Computed values

[DFT-r2SCAN] AuKSe2 (#127): formation energy = -0.70 eV per atom
[DFT-HSE06] NiAsO4 (I41md): electronic permittivity = 8.28, refractive index = 2.88, birefringence = 0.641, reflectance below the gap = 0.234, electronic polarisability = 9.48 Å³ per formula unit
[DFT-r2SCAN] Sn3InCa4 (#25): volume = 30.6 Å³ per atom
[r2SCAN+rVV10] AlP3N3HBr4Cl6 (P-1): mean Bader charge (Al) = 2.36 e, mean Bader charge (P) = 3.37 e, mean Bader charge (N) = -2.07 e, mean Bader charge (H) = 0.51 e, mean Bader charge (Br) = -0.79 e, mean Bader charge (Cl) = -0.60 e
[DFT-r2SCAN] RhNi2 (#15): plasma frequency = 5.31 eV, rms Fermi velocity = 3.89 ×10⁵ m/s, resistivity times mean free path = 8.09 ×10⁻¹⁶ Ω m², lowest plasma frequency = 5.04 eV, highest plasma frequency = 5.58 eV, resistivity times mean free path along best axis = 6.72 ×10⁻¹⁶ Ω m²
[DFT-r2SCAN] AmLa3Li2Sb2O12 (#1): site moments (Am) = 5.44 μB
[r2SCAN+SOC] GaIn2Zn2Ge (#2), 33% unlike-species pairs, P-1 ordering (remark: doubtful: it includes the strain energy of another functional's geometry): formation energy = 0.11 eV per atom
[r2SCAN+rVV10] Tb2SnI2 (R-3m): formation energy = -1.32 eV per atom
[DFT-r2SCAN] ZrBaTeO6 (#163), temperature: 600 K: lattice thermal conductivity (a) = 2.4 W/(m K), lattice thermal conductivity (b) = 2.4 W/(m K), lattice thermal conductivity (c) = 1.4 W/(m K)
[DFT-r2SCAN] In2Be3O4 (#194): volume = 15.2 Å³ per atom
[r2SCAN+rVV10] UBiSe4 (#12): largest spin moment within a sphere = 1.37 μB
[ωB97X] Ag2Rb2SeTe (#187), biaxially strained by -3% in the (10-10) plane: theoretical band gap = 4.72 eV
[DFT-r2SCAN] Ag2CrF8 (P-1): field gradient Vzz (Ag) = 16.1 ×10²¹ V/m², field gradient's asymmetry (Ag) = 0.64, field gradient Vzz (Cr) = -7.27 ×10²¹ V/m², field gradient's asymmetry (Cr) = 0.33, quadrupole coupling size (Cr) = 26.4 MHz, highest NQR line (Cr) = 13.4 MHz
[DD-RSH-CAM] Al7BN8 (#8), zirconium-on-aluminum substitution, Wyckoff 4b, (x, y, z) = (0.34, 0.24, 0.17) (remark: further charges may be stable): emission width at 300 K (hole capture at charge 0) = 0.70 eV
[HSE06 + spin-orbit coupling] In0.5Al0.5As0.6875Sb0.3125–In0.8125Al0.125Ga0.0625As heterointerface, strained to InAs (001): electron barrier from the first layer into the second = -0.582 eV, hole barrier from the first layer into the second = 0.125 eV, theoretical first layer's gap = 0.929 eV, theoretical second layer's gap = 0.472 eV
[DFT-r2SCAN] Zn4Ba4N (#139): volume = 30.2 Å³ per atom
[r2SCAN+rVV10] FrAuBr4 (P21/c): volume = 36.5 Å³ per atom
[DFT-r2SCAN] Sc5Re2C7 (Cmmm): interband ε2 (3 eV) = 16, interband ε2 (5 eV) = 7.4
[r2SCAN+rVV10] C5H9NO5Rh (#2): energy above hull = 201 meV/atom, cohesive energy = 4.58 eV/atom, density = 2.25 g/cm³
[HSE06 + spin-orbit coupling] BeCaB2O5 (#14), free holes (remark: The holes are so heavy that they may hop rather than move in bands, which the calculation assumes): Seebeck coefficient at 300 K (doping 1e+18 per cm³) = 730 μV/K, Seebeck coefficient at 300 K (doping 1e+19 per cm³) = 532 μV/K, Seebeck coefficient at 300 K (doping 1e+20 per cm³) = 334 μV/K, Seebeck coefficient at 300 K (doping 1e+21 per cm³) = 141 μV/K
[r2SCAN+rVV10] gallium(II) sulfide (#12), temperature: 600 K: lattice thermal conductivity (a) = 2.1 W/(m K), lattice thermal conductivity (b) = 11 W/(m K), lattice thermal conductivity (c) = 2.6 W/(m K)
[DFT-r2SCAN] AuSn4SeS2 (P2/m): field gradient Vzz (Se) = 6.50 ×10²¹ V/m², field gradient's asymmetry (Se) = 0.13
[DFT-r2SCAN] CsK2PdF5 (P4/mbm) (remark: without LO-TO splitting): highest zone-center phonon frequency = 541 cm⁻¹
[r2SCAN+rVV10] rhombohedral Ba3Nb2O8(0001)/orthorhombic Zn2SnO4(101) [spinel (111)] interface: work of separation = 1.80 J/m², shortest distance across = 1.91 Å, interface dipole = -2.18 eV
[DFT-r2SCAN] Pd3Ag3Au2 (Immm): mean Bader charge (Pd) = -0.09 e, mean Bader charge (Ag) = 0.17 e, mean Bader charge (Au) = -0.12 e
[r2SCAN+rVV10] C8H11NO2S (P-1): quadrupole coupling size (S) = 6.30 MHz, highest NQR line (S) = 3.23 MHz
[DFT-r2SCAN] NbCu2NdBa2O8 (#123): nearest neighbours (Nb–O) = 1.96 Å, nearest neighbours (Cu–O) = 1.99 Å, nearest neighbours (Nd–O) = 2.50 Å, nearest neighbours (Ba–O) = 2.83 Å
[DFT-r2SCAN] CaLa2Au8 (C2/m): nearest neighbours (Au–Au) = 2.63 Å, nearest neighbours (Ca–Au) = 3.07 Å, nearest neighbours (La–Au) = 3.08 Å
[r2SCAN+rVV10] Pt2CoTe6 (#162): interband ε2 (3 eV) = 13, interband ε2 (5 eV) = 6.6
[r2SCAN+U] Ni2V2O7 (P21/c), at 300 K: cubic forces at classical thermal displacements percent of harmonic = 15, four phonon percent of heat carrying phonons scattering = 4, tunnelling percent of conductivity = 6
[HISS] ZnTeO4 (#13), fixed ZnWO4 cell: lowest optical phonon at the zone centre (negative if imaginary) = 124.9 cm⁻¹
[GFN1-xTB (tight binding)] TiO2-II (Pbcn), +1.2% uniaxial strain along [010]: volume = 9.2 Å³ per atom [experiment: unstrained TiO2 (P42/mnm): volume 10.40 Å³/atom (diffraction)]